First-principles data

According to optB88-vdW, Ga2AlSbAs2 (space group C222) (remark: doubtful: it includes the strain energy of another functional's geometry) has an E_mix (ref. Ga2AlSb3 and Ga2AlAs3, both F222) of 26.29 meV/atom.
At the HSE06 + spin-orbit coupling level, an In0.25Ga0.75As0.5Sb0.5/In0.0625Al0.9375As0.3125Sb0.6875 heterostructure, (110) orientation, at the in-plane lattice constant of AlAs0.375Sb0.625 shows a band offset CBM(In0.0625Al0.9375As0.3125Sb0.6875) − CBM(In0.25Ga0.75As0.5Sb0.5) of 0.672 eV, a band offset VBM(In0.25Ga0.75As0.5Sb0.5) − VBM(In0.0625Al0.9375As0.3125Sb0.6875) of 0.232 eV, a calculated band gap of In0.25Ga0.75As0.5Sb0.5 of 0.492 eV and a calculated band gap of In0.0625Al0.9375As0.3125Sb0.6875 of 1.396 eV.
At the hybrid DFT (HSE06) level, GeSi2O6 (space group C2/c) shows a calculated direct band gap of 6.84 eV.
According to DFT (r2SCAN), PtBe (space group Pm-3m) has a C_abs/V of a small sphere in water (400–700 nm) of 19 μm²/μm³ and a C_abs/V of a small sphere in water (700–1350 nm) of 6.1 μm²/μm³.
At the LC-ωPBE level, Ag2TeCl6 (space group R-3) (+1% biaxial strain in the (11-20) plane, other dimensions held) shows a calculated lowest direct band-gap energy E_dir of 8.120 eV.
According to r2SCAN+rVV10, BaPdS2 (space group Cmcm) has an E_f of -1.4 eV atom⁻¹.
At the DFT (r2SCAN) level, Co3Ni3GeSi5 (space group Pmm2) (remark: doubtful: it includes the strain energy of another functional's geometry) shows an E_f of -0.3 eV atom⁻¹.
According to DFT (r2SCAN), Cu5Ge2S7 (space group C2) has a N(E_F) of 0.40 per eV per atom.
At the DFT (r2SCAN) level, Lu15ScO24 (space group C2) (remark: signs depend on the cell's orientation) shows a piezoelectric stress constant (e34) of -0.03 C/m² and a piezoelectric stress constant (e36) of 0.00 C/m².
At the HSEsol level, γ-Mg2SiO4 shows a calculated direct band gap of 7.12 eV, a crystallographic density D_x of 3.63 g cm⁻³ and an energy above the convex hull of competing phases of 51 meV/atom. Experimentally, it has a density of 3.559 g/cm³ (ringwoodite (γ), single crystal). Experimentally, Mg2SiO4 (forsterite, Pnma) has a band gap of 7.8 eV.
According to r2SCAN+rVV10, In2Te3 (space group P-3m1) has a real permittivity ε′ at 633 nm of 17 and an imaginary part of the dielectric constant at a wavelength of 633 nm of 7.8.
At the hybrid DFT (HSE06) level, MnZr2TiS6 (space group R3) shows a calculated direct band gap of 0.60 eV.
At the DFT (r2SCAN) level, TbTi2Ga4 (space group I4/mmm) shows a bulk modulus K of 102 GPa.
According to hybrid DFT (HSE06), a ThO2(111) slab (space group Fm-3m) (terminated by O over Th, from the bulk band edges) has a surface EA of 0.9 eV.
At the DFT (r2SCAN) level, ZrW2O8 (space group Pmn2_1) shows a bulk modulus K of 76 GPa. Experiment gives ZrW2O8 (P213) a bulk modulus of 104.3 GPa (0 K, resonant ultrasound).
According to r2SCAN with HSE06 band edges, a neodymium atom occupying a calcium lattice site in Ca3BN3 (space group P4/mmm) (Wyckoff site 1a, (x, y, z) = (0, 0, 0), atomic chemical potentials minimizing the defect formation energy) (remark: further charges may be stable) has a formation energy (E_F = E_g/2) of -0.39 eV.